Calculated properties

When SrMgAl (C2/m) is calculated with r2SCAN, the calculated band gap is 0.00 eV.

We ran r2SCAN and r2SCAN+rVV10 on hexagonal WSe2 (P-6m2, #187) and found that its electronic permittivity is 10.2, its ionic permittivity is 0.11, its refractive index is 3.20, its birefringence is 1.520, its reflectance below the gap is 0.274 and its electronic polarisability is 12.2 Å³ per formula unit. When WSe2 (P63/mmc) is measured, the refractive index is 4.5. When WSe2 (layered, uniaxial, P63/mmc) is measured, the size of the birefringence is 1.34 (at 1550 nm, optically negative, spectroscopic ellipsometry).

We ran r2SCAN+rVV10 with HSE06 band edges on P6/mmm TaB2(10-11) on F-43m ZnS(110) (remark: this method failed a lab check: a barrier's change between two metals on one substrate) and found that its electron barrier is 1.21 eV and its hole barrier is 2.20 eV.

We ran r2SCAN on tetragonal NiCoYSi2 (I-4m2, #119) (remark: metallic, and in good metals electrons carry most of the heat) and found that its bulk over shear modulus is 1.51, its longitudinal sound speed is 6.77 km/s, its transverse sound speed is 4.01 km/s, its mean sound speed is 4.44 km/s, its Debye temperature is 539 K and its minimum lattice thermal conductivity is 1.4 W/(m K).

We ran r2SCAN+rVV10 on monoclinic Sn2Mg2As3P (C2, #5) (at 300 K) and found that its lattice thermal conductivity is 12 W/(m K), its isotopically pure lattice thermal conductivity is 12 W/(m K), its lattice thermal conductivity in 100 nm grains is 4.7 W/(m K), its lattice thermal diffusivity is 8.4 mm²/s, its isochoric heat capacity is 1.43 MJ/(m³ K) and its heat capacity weighted anharmonic linewidth percent of frequency is 0.89.

When monoclinic Fe5CaAs3 (P21/m, #11) is calculated with r2SCAN, the mean interband ε2 from 800 to 2500 nm is 26.

When L12 Pt3Cr (Pm-3m, #221) (at 600 K) is calculated with r2SCAN, the median free path (heat carriers) is 8.2 nm, the median speed (heat carriers) is 2.0 km/s and the median lifetime (heat carriers) is 3.9 ps.

When Li on Mg's site in MgMoO4·H2O (P-1) (in the growth that favours it most) is calculated with r2SCAN with HSE06 band edges, the formation energy with Fermi level at valence band top (charge 0) is 1.73 eV and the formation energy with Fermi level at valence band top (charge -1) is 3.71 eV.

We ran HSE06 on Nb3W2Mo4 (P-3m1) (remark: doubtful) and found that its density of states within about 0.2 eV of the Fermi level is 0.419 states/eV per atom.

We ran vdW-DF-cx on rhombohedral Re2MoN2 (R-3m, #166) and found that its net magnetic moment is 0.00 μB per atom.

When tetragonal SnZnP2 (P-4m2, #115) is calculated with PBEsol, the lowest optical phonon at the zone centre (negative if imaginary) is 79.65 cm⁻¹.

We ran HSE06 on the H–O complex (H_i–O_i) in α-Ge (remark: shallow levels aren't counted) and found that its only stable charge is 1 e.

We ran r2SCAN on monoclinic AlAu4Ti (C2/m, #12) and found that its electrons per atom (filled shells, Ti 3d) is 2.9, its band centre from the Fermi level (filled shells, Ti 3d) is -2.43 eV, its electrons per atom (filled shells, Au 5d) is 9.6, its band centre from the Fermi level (filled shells, Au 5d) is -5.35 eV, its electrons per atom (filled shells, Al 3p) is 2.5 and its band centre from the Fermi level (filled shells, Al 3p) is -4.67 eV.

When tetragonal Co3Mn (P4/mmm, #123) is calculated with r2SCAN, the log moment slope with log volume is 0.46 and the hydrostatic bulk modulus is 173 GPa.

When cubic V2FeO4 is calculated with r2SCAN+rVV10, the spin moment of Fe is 3.50 μB and the spin moment of V is 1.62 μB. As measured, it has an ordered moment of 0.85 μB (spinel, for V).

When Mg2SiGe2 (Cm) is calculated with BEEF-vdW, the formation energy is 0.10 eV per atom.